DFT results

Within r2SCAN meta-GGA, KCuO [Cmcm] is found to have a conduction-band effective mass of 1.18 m_0.

Fe2OHF5 [C2] was studied in r2SCAN+U, where its largest atom-resolved magnetic moment equals 4.06 Bohr magnetons, its spontaneous magnetization equals 0.00 T and its energetic preference for ferromagnetism over the lowest-lying alternative ordering equals -130 meV per magnetic atom.

cubic cadmium fluoride (at 10 GPa) was studied in WC, where its directional harmonic mean hole mass ⟨1/m_h*⟩⁻¹ equals 2.774 m_0.

Within DFT (PBE), Ag5Sr [P6/mmm] is found to have a cell length a of 5.753 angstrom, a lattice parameter c of 4.673 angstrom, a theoretical density of 7.772 g/cc, a mean NN distance of 2.942 angstrom and a mean interatomic distance between silver and its 6 nearest neighbouring atoms of 2.869 angstrom. Experiment gives it a = 5.68, c = 4.62 Å (D2d) and a density of 8.16 g/cm³ (hexagonal).

Li5Ir2Ga3 [R-3m] was studied in r2SCAN meta-GGA, where its heat of formation equals -0.44 eV/atom.

ordered Hf0.5Zr0.5N [R-3m] was studied in DFT (PBEsol), where its intrinsic (phonon-limited) resistivity along the easy transport direction at 300 K equals 12.06 μΩ-cm, its ratio of the largest to the smallest principal resistivity equals 1.18 and its 300 K nanowire resistivity for a square cross section 8 nm on a side equals 20.8 μΩ-cm.

D022 titanium trialuminide was studied in DFT (PBEsol), where its elastic stiffness coefficient c13 equals 48.44 GPa, its elastic stiffness coefficient c33 equals 226.9 GPa, its elastic stiffness coefficient c44 equals 98.00 GPa, its Poisson's ratio (Hill) equals 0.176, its longitudinal sound speed in the polycrystalline material equals 8.261 km/s and its S-wave velocity of the polycrystalline material equals 5.179 km/s. Experimentally, it has a C13 of 45.5 GPa (tetragonal, single crystal), a C33 of 217.5 GPa (tetragonal, single crystal), a C44 of 92 GPa (tetragonal, single crystal) and a Poisson's ratio of 0.16 (single crystal).

U2RhC2 [I4/mmm] was studied in r2SCAN meta-GGA, where its magnetization M equals 0.54 μ_B/atom.

Within r2SCAN+rVV10, HgBr2 (mercuric bromide) [P-3m1] is found to have a volume of 29.4 Å^3/atom. As measured, HgBr2 (Cmc21) has a volume of 32.73 Å³/atom (diffraction).

Within DFT (PBEsol), Ir2MnZr [Fm-3m] is found to have a magnetization M of 1.22 μ_B/atom.

Within DFT (PBEsol), Na2ZnGe [F-43m] is found to have a mean density of states in a window of roughly ±0.2 eV centred on E_F of 0.075 states/eV per atom, a polycrystalline shear modulus in the Voigt-Reuss-Hill approximation of 5.28 GPa, a Young's modulus (Voigt–Reuss–Hill average) of 15.09 GPa, an elastic stiffness coefficient c11 of 58.72 GPa, an elastic stiffness coefficient c12 of 23.59 GPa and an elastic stiffness coefficient c44 of 1.63 GPa.

Fe8C [I4/mmm] was studied in r2SCAN meta-GGA, where its theoretical density equals 7.58 g/cc, its energy above the lowest-energy combination of other phases equals 54 meV atom⁻¹, its cohesive energy of the solid equals 4.94 eV/atom and its Fermi-level density of states equals 0.46 per eV per atom.

L10 PtCr [P4/mmm] was studied in DFT (PBE), where its theoretical density equals 14.01 g/cc and its cohesive energy of the solid equals 4.90 eV/atom.

TcMgH8 [P-1] was studied in r2SCAN meta-GGA, where its computed bandgap equals 2.94 eV.

Within r2SCAN+rVV10, Ba2AuO2I [C2/m] is found to have a theoretical density of 5.86 g/cc and a cohesive energy of the solid of 4.63 eV/atom.

Nb5Cu4Si4 [I4/m] (+0.5% biaxial strain in the (001) plane) was studied in MACE-MPA-0 (machine-learned potential), where its volume equals 14.5 Å^3/atom. In experiments on unstrained Nb5Cu4Si4 (I4/m), the volume is 14.38 Å³/atom (diffraction).